Q: What does HSE give for Li2SiS3 (space group Cmc21)?
A: The computed lowest direct bandgap is 4.346 eV.

Q: What does r²SCAN give for iridium-193 Mössbauer spectra of FeCoIrAl (space group F-43m)?
A: The Ir isomer shift relative to Ir metal is 0.63 mm/s and the quadrupole splitting ΔEQ of Ir is 0.00 mm/s.

Q: What does r²SCAN with HSE06 band edges give for a P-on-Ta substitution in B-tantala (under the most favorable growth conditions for the defect)?
A: The defect formation energy at the valence band maximum (q = +2) is 0.56 eV, the defect formation energy at the valence band maximum (q = -1) is 7.07 eV and the defect formation energy at the valence band maximum (q = -2) is 10.76 eV.

Q: What does r²SCAN give for Nb12WO33 (space group C2) (remark: signs depend on the cell's orientation)?
A: The ionic part of the EO coefficient r22 is -10.1 pm/V, the ionic part of the EO coefficient r61 is -2.66 pm/V, the ionic part of the EO coefficient r32 is -1.72 pm/V, the ionic part of the EO coefficient r12 is -1.52 pm/V, the ionic part of the EO coefficient r43 is -0.43 pm/V and the ionic part of the EO coefficient r41 is 0.55 pm/V.

Task: estimate the GGA-PBEsol result for Ag2SnSSe2 (space group Cmc21).
Answer: lowest zone-centre optic mode frequency (negative when imaginary) 25.93 1/cm, direction-averaged lattice contribution to the thermal conductivity at 300 K 0.611 W/(m K) and mean κ_lat of the monoisotopic crystal at T = 300 K 0.612 W/(m K)

Task: estimate the r²SCAN+rVV10 shifted to the HSE06 gap result for Bi4GeS7 (space group Cm).
Answer: RI at 589 nm (close to the ab-plane normal) 4.00, b-axis refractive index at 589 nm 5.01 and 589 nm refractive index along an indicatrix axis inclined at 7° to a 4.94

Q: What does HSE give for C11H12ClNO3 (space group P-1)?
A: The computed band gap is 3.55 eV.

Q: What does HSE give for the (11-1) surface of Cu2Ga2Te3Se (space group C2) (ending in CuTe over GaTe, from the bulk band edges)?
A: The conduction band minimum below the vacuum level is 3.87 eV.

Q: What does r²SCAN give for SrCa2Ge4 (space group Immm)?
A: The Sr-site Vzz is -2.91 ×10²¹ V/m², the strontium electric field gradient (EFG) asymmetry parameter is 0.09, the magnitude of CQ(Sr) is 21.5 MHz, the frequency of the uppermost Sr NQR line is 3.58 MHz, the Ca-site Vzz is 0.46 ×10²¹ V/m² and the calcium electric field gradient (EFG) asymmetry parameter is 0.73.

Task: estimate the r²SCAN+U+rVV10 result for CsRbMnBr4 (space group P21/m).
Answer: closest Mn–Br contact distance 2.48 angstrom, closest Rb–Br contact distance 3.43 angstrom and closest Cs–Br contact distance 3.58 angstrom

Task: estimate the r²SCAN+rVV10 result for NaSrPS4 (space group P21/m).
Answer: formation energy per atom -1.28 eV per atom

Q: What does r²SCAN+U give for molybdenum pentoxide (Mo2O5) (space group I-4)?
A: The electronic DOS at the Fermi energy is 0.014 per eV per atom.

Task: estimate the AM05 result for SrRuZn (space group P-6m2).
Answer: formation energy per atom 0.36 eV per atom

Task: estimate the HSE result for NaGaTaN3 (space group P63mc).
Answer: computed minimum direct band gap 2.26 eV

Task: estimate the r²SCAN result for marcasite-type ruthenium diphosphide.
Answer: pressure coefficient dω/dp of the highest optical phonon 3.1 cm-1/GPa, Grueneisen coefficient of the highest-lying vibrational mode 1.21, lowest mode Grüneisen parameter γi, excluding modes below 50 cm-1 0.89 and bulk modulus B 197 GPa

Task: estimate the HSE06 + SOC result for free holes in stannite copper zinc silicon sulfide.
Answer: absolute Seebeck coefficient S(T = 900 K) at doping level N = 1e+18 cm⁻³ 758 μV K⁻¹, absolute Seebeck coefficient S(T = 900 K) at doping level N = 1e+19 cm⁻³ 560 μV K⁻¹, absolute Seebeck coefficient S(T = 900 K) at doping level N = 1e+20 cm⁻³ 366 μV K⁻¹ and absolute Seebeck coefficient S(T = 900 K) at doping level N = 1e+21 cm⁻³ 193 μV K⁻¹

Task: estimate the r²SCAN+rVV10 result for Tl5Hg2I4Br5 (space group I4/mcm).
Answer: elastic tensor component C11 30.2 GPa, elastic tensor component C12 14.5 GPa, elastic tensor component C13 16.2 GPa, elastic tensor component C33 32.2 GPa, elastic tensor component C44 7.5 GPa and elastic tensor component C66 9.0 GPa

Task: estimate the HSE result for TiTaS3 (space group P21/m).
Answer: computed E_gap with SO coupling 0.00 eV

Q: What does r²SCAN+rVV10 give for amorphous Si84Mg16 oxynitride with 69% N (remark: a learned potential made the glass)?
A: The optical relative permittivity ε_opt is 3.55 and the static relative permittivity is 8.31.

Task: estimate the r²SCAN+U result for BiMnSbO6 (space group P-31c).
Answer: B0 155 GPa

Q: What does MS-B86bl give for TiCoSi (space group P-62m) (shear strain of +2.25% between the [11-20] and [0001] directions)?
A: The computed band gap is 0.00 eV.

Task: estimate the r²SCAN result for a random substitutional alloy of Ru0.25Ir0.75O2 (space group P42/mnm).
Answer: average volume per atom 10.6 Å³/atom

Task: estimate the r²SCAN result for a (101) slab of Zr4NbGa3 (space group I4/mcm) (9.4 Å thick layer).
Answer: average DOS within approximately ±0.2 eV of the Fermi level 0.962 states/eV per atom

Q: What does r²SCAN give for a neutral Y vacancy in Gd3YO6 (space group R-3) (Wyckoff position 3a at (0, 0, 0), Y-rich limit)?
A: The formation energy is 13.57 eV.

Task: estimate the r²SCAN+rVV10 result for hexagonal Ru (0001) covered by CsCl-type YbPd (111).
Answer: work of separation 3.34 J/m2, shortest nearest-neighbour distance across the interface 2.72 angstrom and contact potential difference Φ(YbPd) − Φ(Ru) -1.28 eV

Q: What does r²SCAN give for Sc3Zn (space group Imma)?
A: The closest Sc–Zn contact distance is 2.64 angstrom.

Task: estimate the r²SCAN+rVV10 result for PdSiSe3 (space group C2/m).
Answer: B0 26 GPa

Q: What does r²SCAN give for Li2CaCeF8 (space group I-4)?
A: The formation energy per atom is -3.81 eV per atom.

Task: estimate the GGA-PBEsol result for AgRhSe2 (space group R-3m).
Answer: formation energy per atom -0.18 eV per atom

Experimentally, unstrained HfO2 (monoclinic, P21/c) has a smallest direct gap of 5.61 eV (powder, 300 K, diffuse reflectance).
Q: What does HSEsol give for HfO2 (space group Pca21) (+3.6% shear strain between [100] and [010])?
A: The computed lowest direct bandgap is 6.124 eV.

Task: estimate the r²SCAN+rVV10 result for cubic Ge (100) covered by trigonal SnSe2 (0001), fit 2.
Answer: shortest nearest-neighbour distance across the interface 2.46 angstrom and interfacial dipole 0.888 eV

Q: What does r²SCAN give for C4H8AsOPS2 (space group P-1)?
A: The r2SCAN-calculated gap in the absence of spin-orbit effects is 3.36 eV.